Within PBE+rVV10L, LiLu4InS8 in F-43m, No. 216 is found to have a hole mass (harmonic mean over directions) of 0.518 m_e.
MgIn2Te4 in I-42m, No. 121 was studied in HSE, where its calculated least direct gap equals 1.52 eV.
Within GGA-PBEsol, NaLi2F3 in Immm, No. 71 is found to have a density of 2.707 g/cm³, a mean distance to the nearest neighbour of 2.019 Å, a lattice constant a of 2.945 Å, a lattice constant b of 4.351 Å, a lattice constant c of 8.988 Å and a mean distance from Li to its 6 nearest neighbours of 2.087 Å.
Rb2SrCl4 in I-42d, No. 122 was studied in r²SCAN, where its energy of formation equals -2.48 eV/atom.
rocksalt KCl was studied in GGA-PBE, where its Poisson's ratio (Hill average) equals 0.263, its longitudinal speed of sound in a polycrystal equals 3.889 km/s, its transverse speed of sound in a polycrystal equals 2.206 km/s and its elastic Debye temperature equals 229.2 K. Experimentally, it has a Poisson's ratio of 0.259 (298.15 K), a longitudinal speed of sound of 3.946 km/s (rock salt, 298 K, Hill average from single-crystal elastic constants, ultrasonic pulse), a transverse speed of sound of 2.19 km/s (isotropic average) and a Debye temperature of 227 K (from elastic constants).
cubic BaCl2 in Fm-3m (at 2 GPa) was studied in PET-MAD-S 1.6 (machine-learned potential), where its mean lattice thermal conductivity at 300 K equals 5.182 W/(m K) and its mean lattice thermal conductivity at 300 K with a single isotope of each element equals 5.255 W/(m K).
Within r2SCAN with independent particles and HSE06's gap, CuH in P63mc is found to have a limiting solar efficiency of a film 50 nm thick of 5.3 %.
Within r²SCAN, U3AsP3 in R3c, No. 161 is found to have a density of 9.94 g/cm³, an energy above competing phases of -7 meV/atom, a cohesive energy of 5.39 eV/atom and a states at Fermi level of 0.38 per eV per atom.
Within r2SCAN+rVV10, Mn3As2 in P42/nmc is found to have a volume of 20.3 Å³/atom.
ThCoAl in P-62m, No. 189 was studied in GGA-PBE, where its density equals 9.25 g/cm³, its cohesive energy equals 5.43 eV/atom and its states at Fermi level equals 0.72 per eV per atom.
KAuTe in Imma was studied in HSE, where its calculated least direct gap equals 1.32 eV.
Within GGA-PBEsol, hexagonal ZnTe in P63mc, No. 186 is found to have a calculated band gap of 1.31 eV. As measured, ZnTe (P63mc) has a band gap of 2.3 eV (nanostructure, micro-photoluminescence of single nanowires at room temperature).
F on Si(111) at +0.6% strain was studied in VASP (PBE) (remark: counted from the hydrogen-terminated face), where its added surface stress equals -0.367 N/m.
Within r2SCAN+U, NiTcO3 in R-3, No. 148 (remark: the magnetic order is undecided) is found to have a largest atomic moment of 1.64 μB, a magnetisation of 0.00 T and a lead of parallel spins over the best other order of -175.2 meV per magnetic atom.
LiIr3 in P63/mmc, No. 194 was studied in r²SCAN, where its energy of formation equals 0.03 eV/atom.
Within GGA-PBEsol, BaZn2Al2 in I4/mmm, No. 139 is found to have a phonon-limited resistivity at 300 K of 18.4 μΩ cm.
Within r²SCAN, marcasite LiO2 is found to have a volume of 9.0 Å³/atom. Experiment gives LiO2 (Pnnm) a volume of 9.61 Å³/atom (diffraction).
Within rev-vdW-DF2, TlBiSeI2 in P21/m is found to have a volume of 37.7 Å³/atom.
BiBrF2 in Pmmn, No. 59 was studied in vdW-DF-cx, where its energy of formation equals -1.84 eV/atom.
Tl2HgHfTe4 in I-42m was studied in r²SCAN, where its energy of formation equals -0.52 eV/atom.
Within r²SCAN, Rb2W3O9(TeO3) in P31c, No. 159 is found to have a volume of 15.7 Å³/atom. As measured, it has a volume of 15.46 Å³/atom (diffraction).
Ca3NSb in Pm-3m was studied in GGA-PBEsol, where its lowest optical phonon at the zone centre (negative if imaginary) equals 107.6 cm⁻¹, its mean lattice thermal conductivity at 300 K equals 6.188 W/(m K) and its mean lattice thermal conductivity at 300 K with a single isotope of each element equals 6.289 W/(m K).
Y2WOs3Al8 in Cmcm, No. 63 was studied in a learned potential, quasi-harmonic to first order, on a structure that the potential relaxed and DFT didn't, where its mean linear thermal expansion at 300 K by a learned potential equals 7.6 10⁻⁶/K, its mean linear thermal expansion from 300 to 1000 K by a learned potential equals 8.2 10⁻⁶/K, its mean Grüneisen parameter at 300 K by a learned potential equals 1.39, its thermal pressure coefficient at 300 K by a learned potential equals 3.08 MPa/K, its thermal expansion along a at 300 K by a learned potential equals 6.7 10⁻⁶/K and its thermal expansion along b at 300 K by a learned potential equals 11.2 10⁻⁶/K.
Within HSE06@PBE, rocksalt KI is found to have a calculated smallest direct gap of 4.943 eV. In experiments on it, the band gap is 6.34 eV (rock salt, mostly low-temperature values).